First-principles data

Ga2AlPAs2 (space group I-4m2, tetragonal) | GW (G0W0@PBEsol) | calculated band gap: 1.87 eV
La3In3SnTe7 (space group R3, rhombohedral) | DD-r²SCANH with spin-orbit coupling | calculated band gap: 1.28 eV
Sb2STe2 (space group R3m, rhombohedral), at 3 gigapascals | HSEsol (remark: doubtful: the step to a band edge, which was taken from another method's bands, may not hold here) | calculated band gap: 0.34 eV
Cs2TiBr6 (space group Fm-3m) | HSEsol | calculated band gap: 2.75 eV [experiment: band gap 1.78 eV (indirect)]
K3P (space group P63/mmc) | HSEsol | calculated band gap: 0.84 eV
Cs2PdS2 (space group Immm, orthorhombic) | hybrid DFT (HSE06) | calculated band gap: 2.21 eV
MgBe2H6 (space group C2, monoclinic) | r²SCANh | calculated band gap: 6.33 eV
GaAl2As3 (space group I-4m2, tetragonal), same cell size and shape as GaAl2P3 | optB88-vdW | calculated band gap: 1.52 eV
ScCrO3 (space group R3c, rhombohedral) | hybrid DFT (HSE06) | calculated band gap: 4.62 eV
Li2CO3 (space group C2, monoclinic) | r²SCAN+rVV10 | calculated band gap: 5.71 eV [experiment: Li2CO3 (C2/c): optical gap 7.5 eV (roughly, between 7.1 and 7.6 eV by the onset's assumed shape, at 295 K, by reflection electron energy loss spectroscopy)]
CsAgH2 (space group C2/c, monoclinic) | DFT (r2SCAN) | calculated band gap: 2.38 eV
zinc blende MgTe | DFT-PBEsol | calculated band gap: 2.35 eV [experiment: band gap 3.6 eV]
Bi2Sb2Se3Te3 (space group Pm, monoclinic) | PBEsol+D3 (remark: doubtful: the gap is so narrow that the bands may be crossed or inverted) | calculated band gap: 0.07 eV
antiperovskite Ca3NSb, (111) biaxial strain, ε = -2% | PBE0@PBE | calculated band gap: 1.89 eV
Ga3AsS3 (space group Cm, monoclinic) | hybrid DFT (HSE06) | calculated band gap: 1.76 eV
KBiHgSe3 (space group Cmcm, orthorhombic) | hybrid DFT (HSE06) | calculated band gap: 1.64 eV
ScN (space group P6_3/mmc, hexagonal), under biaxial strain of +1.5% in the (0001) plane, other dimensions fixed | GW (G0W0@PBE) | calculated band gap: 1.63 eV [experiment: unstrained ScN (Fm-3m): band gap 0.9 eV]
Li2CN2 (space group I4/mmm) | DFT (r2SCAN) | calculated band gap: 4.08 eV
GeAs2S (space group Pmn2_1, orthorhombic) | hybrid DFT (HSE06) | calculated band gap: 0.95 eV
Y2Rh3PtSi4 (space group Ibam, orthorhombic) | DFT (r2SCAN) | calculated band gap: 0.00 eV
Na5Mn4O10 (space group P1, triclinic) | r²SCAN+U | calculated band gap: 1.97 eV
Y2SbAs (space group I4_1/amd, tetragonal) | r²SCAN+rVV10 | calculated band gap: 0.00 eV
Rb3NaMg4H12 (space group Im-3m, cubic) | hybrid DFT (HSE06) | calculated band gap: 3.42 eV
NbCo2Al5 (space group I4/mmm, tetragonal) | DFT (r2SCAN) | calculated band gap: 0.00 eV
In2GaP3 (space group P3m1), (11-20) surface, 6.1 Å film | HSE06@PBE | calculated band gap: 1.17 eV
NaBaP (space group P-62m, hexagonal) | hybrid DFT (HSE06) | calculated band gap: 1.56 eV
ZrSeS (space group P3m1) | hybrid DFT (HSE06) | calculated band gap: 1.32 eV [experiment: ZrSeS (P-3m1): band gap 1.46 eV (single crystal, n-type, approximate)]
β-SnF2 (space group P212121) | DFT (r2SCAN) | calculated band gap: 3.66 eV
TiPtZn2 (space group Fm-3m) | r²SCAN+rVV10 | calculated band gap: 0.00 eV
CsLi2Cl3 (space group I4/mmm, tetragonal) | hybrid DFT (HSE06) | calculated band gap: 6.80 eV
CsTaB2O6 (space group Cc, monoclinic) | hybrid DFT (HSE06) | calculated band gap: 5.13 eV
CaCuAs (space group P6_3/mmc, hexagonal) | hybrid DFT (HSE06) | calculated band gap: 0.64 eV